Simulation summary

Q: What does r2SCAN+rVV10 give for Cs5PaO6 (cesium protactinium oxide) (C2/m, No. 12)?
A: The magnetization is 0.082 T and the degree of spin polarisation at the Fermi energy is -100 %.

Q: What does r2SCAN+U give for GaUCl5 (C2/c)?
A: The magnetization is 0.099 T.

Q: What does r2SCAN meta-GGA give for Eu3TcO6 (R-3)?
A: The magnetization is 1.72 T and the degree of spin polarisation at the Fermi energy is 100 %.

Q: What does r2SCAN+rVV10 give for Eu5Cd2Sb5F (Cmcm, No. 63)?
A: The magnetization is 1.11 T and the degree of spin polarisation at the Fermi energy is 85 %.

Task: estimate the r2SCAN+rVV10 result for C28H24CoN18 (P-1, No. 2).
Answer: magnetization 0.050 T

Q: What does r2SCAN+U+rVV10 give for Cs3NiBr5 (C2/m)?
A: The magnetization is 0.069 T.

Task: estimate the r2SCAN meta-GGA result for Mn5SiB2 (I4/mcm, No. 140).
Answer: magnetization 1.39 T and degree of spin polarisation at the Fermi energy 45 %
Experimentally, it has a saturation moment per atom of 0.7664 μB (polycrystal, 5 K, SQUID magnetometry).

Q: What does r2SCAN meta-GGA give for the Mn-Rh-Zn compound MnRhZn6 (P-6m2, No. 187)?
A: The magnetization is 0.38 T and the degree of spin polarisation at the Fermi energy is 10 %.